Computed values

When LaNiP (I41md) is calculated with PBEsol+DMFT, the Sommerfeld coefficient γ is 4.356 mJ/(mol K²).
We ran PBEsol+DMFT on MgSc2Ni (P4/mmm) and found that its Sommerfeld coefficient γ is 8.400 mJ/(mol K²).
We ran PBEsol+DMFT on Nb2Al3 (C2/m) and found that its Sommerfeld coefficient γ is 5.675 mJ/(mol K²).
We ran PBEsol+DMFT on LaNiO3 (Imma) (+1.5% shear, axes [010] and [001]) and found that its Sommerfeld coefficient γ is 8.870 mJ/(mol K²). In experiments on LaNiO3 (R-3c), the Sommerfeld coefficient is 11.7 mJ/(mol K²) (on a single crystal).
We ran PBEsol+DMFT on Co2NiCu4 (P1) and found that its Sommerfeld coefficient γ is 136.29 mJ/(mol K²).
When TaRuSi (P-6m2) is calculated with PBEsol+DMFT, the Sommerfeld coefficient γ is 3.705 mJ/(mol K²). In experiments on TaRuSi (Ima2), the Sommerfeld coefficient is 7.86 mJ/(mol K²) (at low temperatures, from the heat capacity, on a polycrystal).
We ran PBEsol+DMFT on D019 WCo3 (P63/mmc) (-3% biaxial strain parallel to (0001), zero out-of-plane strain) and found that its Sommerfeld coefficient γ is 16.936 mJ/(mol K²).
We ran PBEsol+DMFT on TiW3S4Se4 (P3m1) and found that its Sommerfeld coefficient γ is 2.16 mJ/(mol K²).
When La2Rh2In (P4/mbm) is calculated with PBEsol+DMFT, the Sommerfeld coefficient γ is 6.545 mJ/(mol K²).
When Sc3CoCu2 (110) (P4/mmm) (8.9-Å-thick slab) is calculated with PBEsol+DMFT, the Sommerfeld coefficient γ is 13.782 mJ/(mol K²).
When WCo8 (I4/mmm) is calculated with PBEsol+DMFT, the Sommerfeld coefficient γ is 69.399 mJ/(mol K²).
When Nb2RuAl3 (P63/mmc) is calculated with PBEsol+DMFT, the Sommerfeld coefficient γ is 11.478 mJ/(mol K²).
We ran PBEsol+DMFT on LaCr2Ge2C (P4/mmm) and found that its Sommerfeld coefficient γ is 40.704 mJ/(mol K²).
We ran PBEsol+DMFT on the (11-20) surface of Cr2TaNbC4 (R-3m) (4.6 Å film) and found that its Sommerfeld coefficient γ is 24.104 mJ/(mol K²).
We ran PBEsol+DMFT on NbWCo10 (P312) (under 4.5 GPa) and found that its Sommerfeld coefficient γ is 83.98 mJ/(mol K²).
We ran PBEsol+DMFT on Co2AuSn2 (P3m1) (under 3 GPa) and found that its Sommerfeld coefficient γ is 20.695 mJ/(mol K²).
When V5Se4 (101) (I4/m) (6.2-Å-thick slab) is calculated with PBEsol+DMFT, the Sommerfeld coefficient γ is 29.988 mJ/(mol K²).
When ordered HfIrCoIn0.5Ga0.5 (I-4) is calculated with PBEsol+DMFT, the Sommerfeld coefficient γ is 17.344 mJ/(mol K²).
When ScTi2Co3 (P4/mmm) is calculated with PBEsol+DMFT, the Sommerfeld coefficient γ is 22.578 mJ/(mol K²).
When the (100) surface of Rh3Sn (I4/mmm) (4.0 Å film) is calculated with PBEsol+DMFT, the Sommerfeld coefficient γ is 32.036 mJ/(mol K²).
When D019 Fe3Ge (P63/mmc) (-1.2% [0001] uniaxial strain) is calculated with PBEsol+DMFT, the Sommerfeld coefficient γ is 97.80 mJ/(mol K²).
When TaCo3 (100) (I4/mmm) (3.6-Å-thick slab) is calculated with PBEsol+DMFT, the Sommerfeld coefficient γ is 33.580 mJ/(mol K²).
When Co3AsO8 (R-3m) (under 5 GPa) is calculated with PBEsol+DMFT, the Sommerfeld coefficient γ is 111.67 mJ/(mol K²).
We ran PBEsol+DMFT on SrCoRh4P2 (Immm) and found that its Sommerfeld coefficient γ is 15.056 mJ/(mol K²).